crystal; symmetry; case; method; remark; result; measured
YGaN2; P-4m2, #115; -; PBEsol; -; E_f -0.90 eV per atom; -
cobalt dichloride; Pa-3, #205; -; r2SCAN+rVV10; -; "largest local moment 2.59 μB; magnetisation μ0M 0.00 T"; CoCl2 (rhombohedral, R-3m): ordered moment 3.1 μB (for Co, neutron diffraction)
WAlC2; P3m1, #156; -; optB88-vdW; -; atomic volume 12.7 Å³ per atom; -
AgAlO2; P63/mmc; -; HSE06@PBE; -; calculated bandgap 2.86 eV; AgAlO2 (orthorhombic β, Pna21): band gap 2.95 eV
cubic boron phosphide; -; -; GW (G0W0 from PBEsol); -; calculated bandgap 1.89 eV; band gap 2.0 eV (zinc blende)
Lu2CdSe4; Fd-3m, #227; -; r2SCAN+rVV10; -; effective mass of electrons 0.21 m_0; -
Ti2MoCN2; P3m1, #156; -; PET-OMat-S (machine-learned potential); -; "isotropic shear modulus μ (Hill approximation) 130.3 GPa; Young's modulus (Voigt–Reuss–Hill average) 336.5 GPa; second-order elastic constant C11 451.9 GPa; second-order elastic constant C12 160.0 GPa; second-order elastic constant C13 194.0 GPa; second-order elastic constant C33 415.4 GPa"; -
NpPt15Al4; Cmmm, #65; -; r2SCAN; -; "crystallographic density Dx 17.66 g cm⁻³; energy relative to the most stable decomposition products 41 meV/atom; cohesive energy per atom 5.93 eV per atom; electronic density of states at the Fermi level N(EF) 0.62 per eV per atom"; -
barium selenide; Fm-3m, #225; lattice parameters set to BaS values; GW (G0W0 from PBEsol); -; calculated direct band gap 3.078 eV; unstrained BaSe (NaCl structure, Fm-3m): smallest direct gap 3.66 eV (2 K, at X)
hcp Zn; P63/mmc; -; rev-vdW-DF2; doubtful: it relaxed to a cell whose proportions differ from the given one's by over 8%; "DOS within ~0.2 eV of EF 0.201 states/eV per atom; average vF 14.29 10⁵ m/s"; -
TaMoB4; P6/mmm, #191; -; r2SCAN; -; E_f -0.48 eV per atom; -
Rb4SrCd4O7; C2/c, #15; -; HSE06; -; calculated minimum vertical gap between the valence and conduction bands 2.20 eV; -
2H-SnS2; P-3m1; at 6 GPa; PBE+D3(BJ); -; "a-axis length 3.604 Å; c-axis length 5.303 Å; crystallographic density Dx 5.089 g cm⁻³; mean NN distance 2.549 Å; shortest Sn nearest-neighbour distance 2.549 Å; longest Sn bond length in the first coordination shell 2.549 Å"; "SnS2 (CdI2 (brucite) type, one-layer hexagonal, P-3m1) at ambient pressure: a = 3.638, c = 5.88 Å (single crystal, 300 K, single-crystal X-ray diffraction); SnS2 (berndtite, P-3m1) at ambient pressure: density 4.5 g/cm³ (synthetic)"
B2 YAu; -; -; PBEsol; without LO-TO splitting; ω_max(Γ) 104 cm⁻¹; -
CaOsGeSi; Cmcm, #63; -; PET-OMAD; -; MLIP-predicted thermal pressure coefficient αK_T at room temperature 3.20 MPa/K; -
silver tantalate; Cc, #9; -; r2SCAN; -; E_f -2.18 eV per atom; -
LaIrZn2; Cmcm, #63; -; r2SCAN; -; "crystallographic density Dx 9.70 g cm⁻³; cohesive energy per atom 4.05 eV per atom; electronic density of states at the Fermi level N(EF) 0.53 per eV per atom"; -
BaSrPd4As4; Cmmm; -; PET-OMat-S (machine-learned potential); doubtful: the cell and its end members may not have kept one structure; SrPd2As2–BaPd2As2 mixing energy (I4/mmm endmembers as reference) 2.839 meV/atom; -
CaMg2; P6/mmm, #191; -; MACE-MPA-0 (machine-learned potential); -; atomic volume 29.2 Å³ per atom; CaMg2 (P63/mmc): volume 28.74 Å³/atom (293 K, diffraction)
zirconium carbosulfide; R-3m, #166; -; r2SCAN; -; "crystallographic density Dx 6.01 g cm⁻³; cohesive energy per atom 6.97 eV per atom; electronic density of states at the Fermi level N(EF) 0.324 per eV per atom"; Zr2CS (P63/mmc): density 6.2 g/cm³
NaFe2OF5; Imm2, #44; -; r2SCAN+U; -; E_f -2.51 eV per atom; -
Sr3ClF5; Amm2; -; r2SCAN; -; "crystallographic density Dx 4.49 g cm⁻³; cohesive energy per atom 5.17 eV per atom"; -
zirconium; Fm-3m, #225; -; PBEsol; -; DOS within ~0.4 eV of EF 1.425 states/eV per atom; -
RbC2O2; C2/m, #12; -; r2SCAN; -; "crystallographic density Dx 2.87 g cm⁻³; cohesive energy per atom 5.44 eV per atom"; -
RhBe4Ge; F-43m, #216; -; PBEsol with the coupling to phonons; -; linear specific heat coefficient 3.53 mJ/(mol K²); -
YC4; Cmcm, #63; -; PBEsol; -; "electron-phonon-coupling-weighted log-average phonon energy 40.2 meV; clean-limit London penetration depth 60 nm; ξ0 (clean limit) 2498 nm; twice the first moment of the Eliashberg function α²F(ω) 1826 meV²"; -
Ta5Ga3; I4/mcm, #140; -; PBE; -; atomic volume 16.9 Å³ per atom; -
yttrium nickelate; Pnma, #62; -; r2SCAN; -; "largest local moment 1.32 μB; energetic preference for ferromagnetism over the lowest-lying alternative ordering 10 meV per magnetic atom"; YNiO3 (monoclinic perovskite, P21/c): ordered moment 0.7 μB (for Ni, Ni4+ site of charge-disproportionated structure)
Ni3Si; Pm-3m; -; r2SCAN; -; "crystallographic density Dx 8.15 g cm⁻³; energy relative to the most stable decomposition products -19 meV/atom; cohesive energy per atom 5.09 eV per atom; electronic density of states at the Fermi level N(EF) 0.51 per eV per atom"; density 7.9 g/cm³ (cubic)
BPSe4; I-4, #82; -; PBE0@PBE; -; calculated direct band gap 3.086 eV; -
SiH2F2; P-43m, #215; -; rev-vdW-DF2; -; calculated bandgap 5.99 eV; -
PbAsO3Cl; P-3, #147; -; HSE06+D3; -; magnetic moment per atom 0.00 Bohr magnetons per atom; -